DFT results

formula	space group	system	method	result	experimental value
Au4 Sc1	I4/m, no. 87	element: Au	PBEsol, harmonic	ratio of upper to lower edge frequency of the lowest phonon band gap (PBEsol, 1 if no gap) 1.5; zero-point vibrational energy calculated with PBEsol 21.8 meV/atom; harmonic lattice entropy at 298 K from PBEsol phonons 212.5 J/(mol K); phonon band centre of the Au sublattice (DFT-PBEsol) 93 1/cm; mean force constant of Au (PBEsol) 111 N/m; Au RMS thermal displacement per Cartesian direction at 0 K from PBEsol 0.0324 Å	-
dilithium tungstate (Li2WO4)	C2/c, no. 15	-	a learned potential, harmonic, on a structure that the potential relaxed and DFT didn't	MLIP zero-point energy E_ZPE 75.1 meV/atom; MLIP vibrational entropy S_vib at 298 K 117.6 J/(mol K)	Li2WO4 (trigonal, R-3): standard entropy = 113 J/(mol K)
InAlN2	P3m1	-	PET-OMAD-S (machine-learned potential)	S at 298.15 K 68.84 J/(mol K)	-
As1 Bi1 Ir1	P21/c, no. 14	-	a learned potential, harmonic, at constant volume, on a structure that the potential relaxed and DFT didn't	lattice specific heat Cv at 298 K (harmonic phonons, ML potential) 70.8 J/(mol K)	-
Sn1 Tl3 Zr5	P63/mcm, no. 193	-	PBEsol, quasi-harmonic to first order, at constant pressure, with the electrons' part, if any	PBEsol specific heat at constant pressure at room temperature 228.6 J/(mol K)	-
Ti2FeRe	P4/mmm	-	PBEsol	average linear thermal expansion coefficient at room temperature 6.688 ×10⁻⁶ K⁻¹; mean Gruneisen parameter ⟨γ⟩ (300 K) 1.601; heat capacity Cp at room temperature 93.48 J/(mol K); S at 298.15 K 109.04 J/(mol K)	-
antifluorite dilithium selenide (Li2Se)	-	-	PBE	lowest optical phonon frequency at Γ (imaginary shown as negative) 271.7 1/cm; average linear thermal expansion coefficient at room temperature 24.95 ×10⁻⁶ K⁻¹; mean Gruneisen parameter ⟨γ⟩ (300 K) 1.253; heat capacity Cp at room temperature 67.68 J/(mol K); S at 298.15 K 77.13 J/(mol K)	heat capacity = 71.47 J/(mol K) (298.15 K), standard entropy = 71.2 J/(mol K) (298 K)
lithium fluoride (LiF)	Fm-3m, no. 225	-	PBE	average linear thermal expansion coefficient at room temperature 36.18 ×10⁻⁶ K⁻¹; mean Gruneisen parameter ⟨γ⟩ (300 K) 1.797; heat capacity Cp at room temperature 43.72 J/(mol K); S at 298.15 K 37.88 J/(mol K)	linear thermal expansion coefficient = 34.4 10⁻⁶/K (300 K), Grüneisen parameter = 1.64 (NaCl structure, 298 K, thermodynamic), heat capacity = 41.6 J/(mol K) (298.15 K, evaluated compilation), standard entropy = 35.65 J/(mol K) (rock-salt, 298 K)
LiSb5S8	P-1	-	a learned potential, harmonic, at constant volume, on a structure that the potential relaxed and DFT didn't	lattice specific heat Cv at 298 K (harmonic phonons, ML potential) 322 J/(mol K)	-
hexagonal ReB2	P63/mmc	-	PBEsol	lowest optical phonon frequency at Γ (imaginary shown as negative) 152.2 1/cm; average linear thermal expansion coefficient at room temperature 3.691 ×10⁻⁶ K⁻¹; linear thermal expansion coefficient perpendicular to the c axis at room temperature 3.712 ×10⁻⁶ K⁻¹; c-axis coefficient of thermal expansion (CTE) at room temperature 3.648 ×10⁻⁶ K⁻¹; mean Gruneisen parameter ⟨γ⟩ (300 K) 1.371; heat capacity Cp at room temperature 47.04 J/(mol K)	linear thermal expansion coefficient = 4.8 10⁻⁶/K (along c, 300 K, high-temperature X-ray powder diffraction), linear thermal expansion coefficient = 4.5 10⁻⁶/K (in the basal plane, 300 K, high-temperature X-ray powder diffraction)
Ba2 Co1 O6 Te1	Fm-3m, no. 225	-	harmonic phonons (r2SCAN+U, with PBE+U's Born charges)	imaginary soft-mode frequency from r2SCAN with a Hubbard U correction (most negative value, 0 if none) 0 1/cm; maximum phonon frequency (r2SCAN+U) 709 1/cm; ⟨ωph⟩ (r2SCAN+U) 302 1/cm; upper limit over lower limit of the lowest-frequency gap in the r2SCAN+U phonon spectrum (set to 1 without a gap) 1.14; E_ZPE (r²SCAN+U) 56.1 meV/atom; vibrational entropy at 298 K (r2SCAN+U) 232 J/(mol K)	-
α-AlF3	R-3c	-	PET-OMAD-S (machine-learned potential)	S at 298.15 K 70.12 J/(mol K)	standard entropy = 66.4 J/(mol K) (hexagonal, 298 K)
zincblende cadmium monosulfide (CdS)	-	-	PET-OMAD-S (machine-learned potential)	average linear thermal expansion coefficient at room temperature 3.461 ×10⁻⁶ K⁻¹; mean Gruneisen parameter ⟨γ⟩ (300 K) 0.403; heat capacity Cp at room temperature 46.42 J/(mol K); S at 298.15 K 72.94 J/(mol K)	CdS (P63mc): heat capacity = 49.62 J/(mol K) (300 K), standard entropy = 69 J/(mol K) (298 K); CdS (wurtzite, P63mc): linear thermal expansion coefficient = 4 10⁻⁶/K, Grüneisen parameter = -0.8 (low-temperature limit, from thermal expansion)
C2 Ta1 Ti1	P4/mmm, no. 123	-	PBEsol	lowest optical phonon frequency at Γ (imaginary shown as negative) 240.4 1/cm; average linear thermal expansion coefficient at room temperature 5.263 ×10⁻⁶ K⁻¹; linear thermal expansion coefficient perpendicular to the c axis at room temperature 5.399 ×10⁻⁶ K⁻¹; c-axis coefficient of thermal expansion (CTE) at room temperature 4.990 ×10⁻⁶ K⁻¹; mean Gruneisen parameter ⟨γ⟩ (300 K) 1.722; heat capacity Cp at room temperature 72.04 J/(mol K)	-
Ba1 Ge2 Ni2	Pnma, no. 62	-	PBEsol, quasi-harmonic to first order, at constant pressure, with the electrons' part, if any	PBEsol specific heat at constant pressure at room temperature 120.5 J/(mol K)	-
ScCuAs2	P4/nmm	-	PBEsol	lowest optical phonon frequency at Γ (imaginary shown as negative) 85.72 1/cm; average linear thermal expansion coefficient at room temperature 14.02 ×10⁻⁶ K⁻¹; mean Gruneisen parameter ⟨γ⟩ (300 K) 1.830; heat capacity Cp at room temperature 97.24 J/(mol K); S at 298.15 K 132.64 J/(mol K)	-
B3 C1 Nb3	Cmcm, no. 63	-	PBEsol, quasi-harmonic to first order, at constant pressure, with the electrons' part, if any	PBEsol specific heat at constant pressure at room temperature 122.5 J/(mol K)	-
Cd1 K1 P1	P63/mmc, no. 194	element: K	r2SCAN, harmonic	upper bound over lower bound of the lowest forbidden phonon frequency range (DFT-r2SCAN, 1 if there is none) 1.56; r2SCAN zero-point vibrational energy 26.5 meV/atom; vib. entropy (298 K, r2SCAN) 118.2 J/(mol K); potassium phonon band centre ωav (r2SCAN) 108 1/cm; potassium mean force constant ⟨F⟩ calculated with r2SCAN 28 N/m; RMS displacement of K along one axis at 0 K (r2SCAN) 0.0655 Å	-
C3 Ca2 Mg1 N6	C2/m, no. 12	-	PBEsol	average ε∞ 3.449; average linear thermal expansion coefficient at room temperature 10.13 ×10⁻⁶ K⁻¹; mean Gruneisen parameter ⟨γ⟩ (300 K) 1.081; heat capacity Cp at room temperature 204.0 J/(mol K); S at 298.15 K 199.8 J/(mol K); static refractive index n(0) averaged over directions 1.857	-
Cs3 O18 Sb5 Zn4	P321, no. 150	element: Cs	r2SCAN+rVV10, harmonic	upper bound over lower bound of the lowest forbidden phonon frequency range (DFT-r2SCAN, 1 if there is none) 1.05; r2SCAN zero-point vibrational energy 62.7 meV/atom; vib. entropy (298 K, r2SCAN) 696 J/(mol K); cesium phonon band centre ωav (r2SCAN) 55 1/cm; cesium mean force constant ⟨F⟩ calculated with r2SCAN 32 N/m; RMS displacement of Cs along one axis at 0 K (r2SCAN) 0.0538 Å	-
In2 O6 Rb1 Sb1	P1, no. 1	-	PBEsol, harmonic	ratio of upper to lower edge frequency of the lowest phonon band gap (PBEsol, 1 if no gap) 1.15; zero-point vibrational energy calculated with PBEsol 58.9 meV/atom; harmonic lattice entropy at 298 K from PBEsol phonons 235 J/(mol K); PBEsol harmonic phonon heat capacity CV at 298 K 199 J/(mol K)	-
Ba1 Cd2 Pb2	I4/mmm, no. 139	element: Ba	a learned potential, harmonic, on a structure that the potential relaxed and DFT didn't	upper edge divided by lower edge of the lowest-frequency gap in the phonon spectrum computed with a machine-learning force field (1 without a gap) 1.5; MLIP zero-point energy E_ZPE 13.9 meV/atom; MLIP vibrational entropy S_vib at 298 K 267.5 J/(mol K); Ba-projected average phonon frequency ⟨ω⟩ (ML potential) 62 1/cm; rms displacement of Ba along one axis at 298 K from a machine-learned potential 0.139 Å	-
L12 scandium trialuminide (ScAl3)	Pm-3m, no. 221	-	PET-OMAD-S (machine-learned potential)	lowest optical phonon frequency at Γ (imaginary shown as negative) 227.4 1/cm; average linear thermal expansion coefficient at room temperature 14.94 ×10⁻⁶ K⁻¹; mean Gruneisen parameter ⟨γ⟩ (300 K) 1.688; heat capacity Cp at room temperature 91.32 J/(mol K); S at 298.15 K 95.84 J/(mol K)	linear thermal expansion coefficient = 16 10⁻⁶/K (polycrystal, 298 to 1173 K, push-rod dilatometry)
TaO	Pm-3m	-	PBEsol, quasi-harmonic to first order, at constant pressure	PBEsol specific heat at constant pressure at room temperature 41.0 J/(mol K)	-